Simulation summary

Compound	Space group	System	Functional	Result	experiment
CoAl4	I4/mmm	-	PET-OMAD-S (machine-learned potential)	min. optical phonon freq. at Γ (imag. as negative) 85.31 cm^-1; average linear thermal expansion coefficient at 300 K 15.79 ppm/K; mean Gruneisen parameter ⟨γ⟩ (300 K) 1.790; Cp (300 K) 114.15 J/(mol K); entropy at 298.15 K 122.75 J/(mol K)	-
MgZr3N	Pm-3m	-	PBEsol	min. optical phonon freq. at Γ (imag. as negative) 175.1 cm^-1; average linear thermal expansion coefficient at 300 K 6.447 ppm/K; mean Gruneisen parameter ⟨γ⟩ (300 K) 1.291; Cp (300 K) 111.25 J/(mol K); entropy at 298.15 K 136.45 J/(mol K)	-
tetragonal TaPt	P4/nmm, #129	-	r²SCAN	min. optical phonon freq. at Γ (imag. as negative) 112.0 cm^-1; average linear thermal expansion coefficient at 300 K 6.781 ppm/K; mean Gruneisen parameter ⟨γ⟩ (300 K) 2.088; Cp (300 K) 49.54 J/(mol K); entropy at 298.15 K 79.52 J/(mol K)	-
tetragonal YNbO$_{4}$	I4$_{1}$/amd, #141	-	PBEsol	min. optical phonon freq. at Γ (imag. as negative) 84.75 cm^-1; average ε$_{∞}$ 4.087; average linear thermal expansion coefficient at 300 K 3.377 ppm/K; mean Gruneisen parameter ⟨γ⟩ (300 K) 0.612; Cp (300 K) 116.34 J/(mol K); entropy at 298.15 K 132.30 J/(mol K)	-
orthorhombic Sc$_{3}$Te	Cmcm, #63	-	PBEsol	min. optical phonon freq. at Γ (imag. as negative) 80.99 cm^-1; average linear thermal expansion coefficient at 300 K 12.55 ppm/K; mean Gruneisen parameter ⟨γ⟩ (300 K) 1.496; Cp (300 K) 99.16 J/(mol K); entropy at 298.15 K 137.24 J/(mol K)	-
orthorhombic Ti$_{4}$CN$_{3}$	Pmmm, #47	-	PET-OMAD-S (machine-learned potential)	min. optical phonon freq. at Γ (imag. as negative) 202.4 cm^-1; average linear thermal expansion coefficient at 300 K 6.103 ppm/K; mean Gruneisen parameter ⟨γ⟩ (300 K) 1.635; Cp (300 K) 142.64 J/(mol K); entropy at 298.15 K 110.16 J/(mol K)	-
tetragonal Cu$_{2}$HgSiSe$_{4}$	I$\bar{4}$2m, #121	-	r²SCAN	min. optical phonon freq. at Γ (imag. as negative) 35.16 cm^-1; average linear thermal expansion coefficient at 300 K 9.207 ppm/K; mean Gruneisen parameter ⟨γ⟩ (300 K) 1.079; Cp (300 K) 188.88 J/(mol K); entropy at 298.15 K 307.84 J/(mol K)	-
monoclinic MoAs$_{2}$	C2/m, #12	under an applied pressure of 5 GPa	r²SCAN	min. optical phonon freq. at Γ (imag. as negative) 147.6 cm^-1; average linear thermal expansion coefficient at 300 K 6.897 ppm/K; mean Gruneisen parameter ⟨γ⟩ (300 K) 1.526; Cp (300 K) 70.20 J/(mol K); entropy at 298.15 K 84.51 J/(mol K)	-
cubic HfRuRhAl	F$\bar{4}$3m, #216	-	PET-OMAD-S (machine-learned potential)	min. optical phonon freq. at Γ (imag. as negative) 180.6 cm^-1; average linear thermal expansion coefficient at 300 K 7.268 ppm/K; mean Gruneisen parameter ⟨γ⟩ (300 K) 1.706; Cp (300 K) 93.04 J/(mol K); entropy at 298.15 K 115.08 J/(mol K)	-
chalcopyrite CuBSe$_{2}$	-	-	PBEsol	min. optical phonon freq. at Γ (imag. as negative) 73.00 cm^-1; average linear thermal expansion coefficient at 300 K 7.899 ppm/K; mean Gruneisen parameter ⟨γ⟩ (300 K) 1.129; Cp (300 K) 85.44 J/(mol K); entropy at 298.15 K 108.08 J/(mol K)	-
hexagonal CaAgSb	P6$_{3}$mc, #186	-	PBEsol	min. optical phonon freq. at Γ (imag. as negative) 72.96 cm^-1; average linear thermal expansion coefficient at 300 K 18.97 ppm/K; linear thermal expansion coefficient perpendicular to the c axis at 300 K 11.12 ppm/K; α$_{c}$ at 300 K 34.67 ppm/K; mean Gruneisen parameter ⟨γ⟩ (300 K) 1.925; Cp (300 K) 74.82 J/(mol K)	-
cubic ZrCu$_{2}$In	Fm$\bar{3}$m, #225	under an applied pressure of 4 GPa	PBEsol	min. optical phonon freq. at Γ (imag. as negative) 145.1 cm^-1; average linear thermal expansion coefficient at 300 K 10.57 ppm/K; mean Gruneisen parameter ⟨γ⟩ (300 K) 1.862; Cp (300 K) 97.96 J/(mol K); entropy at 298.15 K 144.40 J/(mol K)	-
TaNbNi2	P4/mmm	-	PBEsol	min. optical phonon freq. at Γ (imag. as negative) 115.5 cm^-1; average linear thermal expansion coefficient at 300 K 9.178 ppm/K; mean Gruneisen parameter ⟨γ⟩ (300 K) 2.050; Cp (300 K) 98.80 J/(mol K); entropy at 298.15 K 137.40 J/(mol K)	-
W2IrRu	Cmmm	-	PET-OMAD-S (machine-learned potential)	min. optical phonon freq. at Γ (imag. as negative) 70.68 cm^-1; average linear thermal expansion coefficient at 300 K 6.421 ppm/K; mean Gruneisen parameter ⟨γ⟩ (300 K) 2.279; Cp (300 K) 96.88 J/(mol K); entropy at 298.15 K 142.96 J/(mol K)	-
arsenopyrite (FeAsS)	-	under an applied pressure of 1.5 GPa	r²SCAN	min. optical phonon freq. at Γ (imag. as negative) 149.4 cm^-1; average linear thermal expansion coefficient at 300 K 7.178 ppm/K; mean Gruneisen parameter ⟨γ⟩ (300 K) 1.387; Cp (300 K) 63.81 J/(mol K); entropy at 298.15 K 60.78 J/(mol K)	FeAsS (P21/c) at ambient pressure: linear thermal expansion coefficient 10.3 10⁻⁶/K (300 to 673 K, in situ synchrotron X-ray diffraction), heat capacity 68.43 J/(mol K) (298.15 K, calorimetry from 5 K to above 600 K); FeAsS (arsenopyrite, P21/c) at ambient pressure: standard entropy 68.5 J/(mol K) (298 K)
Zr2Si	I4/mcm	-	PBEsol	min. optical phonon freq. at Γ (imag. as negative) 148.4 cm^-1; average linear thermal expansion coefficient at 300 K 6.885 ppm/K; linear thermal expansion coefficient perpendicular to the c axis at 300 K 5.171 ppm/K; α$_{c}$ at 300 K 10.31 ppm/K; mean Gruneisen parameter ⟨γ⟩ (300 K) 1.366; Cp (300 K) 69.78 J/(mol K)	-
orthorhombic GeO$_{2}$	Ama2, #40	-	r²SCAN	min. optical phonon freq. at Γ (imag. as negative) 41.43 cm^-1; mean Gruneisen parameter ⟨γ⟩ (300 K) 0.225; Cp (300 K) 52.56 J/(mol K); entropy at 298.15 K 59.88 J/(mol K)	GeO2 (amorphous): Grüneisen parameter 0.2 (293 K); GeO2 (hexagonal, P3121): heat capacity 52.1 J/(mol K); GeO2 (phase not stated): standard entropy 55 J/(mol K) (298 K)
tetragonal ordered GaP$_{0.25}$As$_{0.5}$Sb$_{0.25}$	I$\bar{4}$, #82	-	r²SCAN	min. optical phonon freq. at Γ (imag. as negative) 78.89 cm^-1; average linear thermal expansion coefficient at 300 K 6.253 ppm/K; mean Gruneisen parameter ⟨γ⟩ (300 K) 0.773; Cp (300 K) 46.26 J/(mol K); entropy at 298.15 K 63.66 J/(mol K)	-
Ga3BN2P2	P-4m2	-	PBEsol	min. optical phonon freq. at Γ (imag. as negative) 116.2 cm^-1; average linear thermal expansion coefficient at 300 K 4.375 ppm/K; mean Gruneisen parameter ⟨γ⟩ (300 K) 0.822; Cp (300 K) 149.52 J/(mol K); entropy at 298.15 K 141.76 J/(mol K)	-
orthorhombic GaAl$_{2}$N$_{3}$	Imm2, #44	-	PBEsol	min. optical phonon freq. at Γ (imag. as negative) 211.2 cm^-1; average ε$_{∞}$ 4.980; average linear thermal expansion coefficient at 300 K 3.304 ppm/K; mean Gruneisen parameter ⟨γ⟩ (300 K) 0.790; Cp (300 K) 96.78 J/(mol K); entropy at 298.15 K 74.34 J/(mol K)	-
trigonal BaCa$_{2}$As$_{2}$	P$\bar{3}$m1, #164	-	PET-OMAD-S (machine-learned potential)	min. optical phonon freq. at Γ (imag. as negative) 74.32 cm^-1; average linear thermal expansion coefficient at 300 K 16.76 ppm/K; linear thermal expansion coefficient perpendicular to the c axis at 300 K 22.47 ppm/K; α$_{c}$ at 300 K 5.351 ppm/K; mean Gruneisen parameter ⟨γ⟩ (300 K) 1.431; Cp (300 K) 122.70 J/(mol K)	-
orthorhombic NiP$_{2}$	Pnnm, #58	-	PET-OMAD-S (machine-learned potential)	min. optical phonon freq. at Γ (imag. as negative) 154.8 cm^-1; average linear thermal expansion coefficient at 300 K 7.738 ppm/K; mean Gruneisen parameter ⟨γ⟩ (300 K) 1.230; Cp (300 K) 63.81 J/(mol K); entropy at 298.15 K 61.98 J/(mol K)	NiP2 (C2/c): standard entropy 73.3 J/(mol K) (298 K); NiP2 (cubic pyrite type, Pa-3): heat capacity 66.96 J/(mol K) (ceramic, 303.64 K, calorimetry with 4He cooling)
orthorhombic CaMg$_{3}$O$_{4}$	Cmmm, #65	-	r²SCAN	min. optical phonon freq. at Γ (imag. as negative) 209.0 cm^-1; average linear thermal expansion coefficient at 300 K 11.54 ppm/K; mean Gruneisen parameter ⟨γ⟩ (300 K) 1.708; Cp (300 K) 157.04 J/(mol K); entropy at 298.15 K 124.88 J/(mol K)	-
monoclinic SnHfSi$_{2}$O$_{8}$	C2/m, #12	-	r²SCAN	min. optical phonon freq. at Γ (imag. as negative) 101.0 cm^-1; average linear thermal expansion coefficient at 300 K 4.186 ppm/K; mean Gruneisen parameter ⟨γ⟩ (300 K) 1.173; Cp (300 K) 204.2 J/(mol K); entropy at 298.15 K 167.4 J/(mol K)	-
tetragonal MgAg$_{2}$GeS$_{4}$	P$\bar{4}$2m, #111	-	PET-OMAD-S (machine-learned potential)	min. optical phonon freq. at Γ (imag. as negative) 38.40 cm^-1; average linear thermal expansion coefficient at 300 K 3.383 ppm/K; mean Gruneisen parameter ⟨γ⟩ (300 K) 0.367; Cp (300 K) 181.44 J/(mol K); entropy at 298.15 K 269.04 J/(mol K)	-
α-cadmium sulfate (CdSO4)	Pmn21	under 2 GPa pressure	r²SCAN	min. optical phonon freq. at Γ (imag. as negative) 64.80 cm^-1; average linear thermal expansion coefficient at 300 K 9.913 ppm/K; mean Gruneisen parameter ⟨γ⟩ (300 K) 1.084; Cp (300 K) 100.68 J/(mol K); entropy at 298.15 K 120.42 J/(mol K)	CdSO4 (orthorhombic, Pmn21) at ambient pressure: heat capacity 99.6 J/(mol K), standard entropy 123 J/(mol K) (298 K)
LaAuSn	F-43m	-	PBEsol	min. optical phonon freq. at Γ (imag. as negative) 110.6 cm^-1; average linear thermal expansion coefficient at 300 K 11.16 ppm/K; mean Gruneisen parameter ⟨γ⟩ (300 K) 1.783; Cp (300 K) 74.46 J/(mol K); entropy at 298.15 K 134.31 J/(mol K)	-
cubic HfAuCuIn	F$\bar{4}$3m, #216	-	PBEsol	min. optical phonon freq. at Γ (imag. as negative) 105.6 cm^-1; average linear thermal expansion coefficient at 300 K 12.27 ppm/K; mean Gruneisen parameter ⟨γ⟩ (300 K) 2.251; Cp (300 K) 100.68 J/(mol K); entropy at 298.15 K 178.72 J/(mol K)	-
scheelite-type BiAsO$_{4}$	-	-	PET-OMAD-S (machine-learned potential)	min. optical phonon freq. at Γ (imag. as negative) 80.25 cm^-1; average linear thermal expansion coefficient at 300 K 9.572 ppm/K; mean Gruneisen parameter ⟨γ⟩ (300 K) 1.489; Cp (300 K) 117.42 J/(mol K); entropy at 298.15 K 134.58 J/(mol K)	BiAsO4 (phase not stated): heat capacity 121.12 J/(mol K) (298.15 K), standard entropy 168.07 J/(mol K) (298.15 K)
monoclinic Ge$_{3}$TiO$_{8}$	P2/m, #10	-	r²SCAN	min. optical phonon freq. at Γ (imag. as negative) 129.9 cm^-1; average linear thermal expansion coefficient at 300 K 5.360 ppm/K; mean Gruneisen parameter ⟨γ⟩ (300 K) 1.303; Cp (300 K) 208.9 J/(mol K); entropy at 298.15 K 171.7 J/(mol K)	-
tetragonal CaMgSn	P4/nmm, #129	-	r²SCAN	min. optical phonon freq. at Γ (imag. as negative) 78.77 cm^-1; average linear thermal expansion coefficient at 300 K 15.88 ppm/K; linear thermal expansion coefficient perpendicular to the c axis at 300 K 16.93 ppm/K; α$_{c}$ at 300 K 13.79 ppm/K; mean Gruneisen parameter ⟨γ⟩ (300 K) 1.434; Cp (300 K) 72.87 J/(mol K)	-
orthorhombic NbB	Pnma, #62	-	PBEsol	min. optical phonon freq. at Γ (imag. as negative) 210.0 cm^-1; average linear thermal expansion coefficient at 300 K 4.766 ppm/K; mean Gruneisen parameter ⟨γ⟩ (300 K) 1.472; Cp (300 K) 36.84 J/(mol K); entropy at 298.15 K 30.98 J/(mol K)	NbB (Cmcm): linear thermal expansion coefficient 12.9 10⁻⁶/K (300 to 1300 K), standard entropy 8.91 cal/(mol K) (298 K)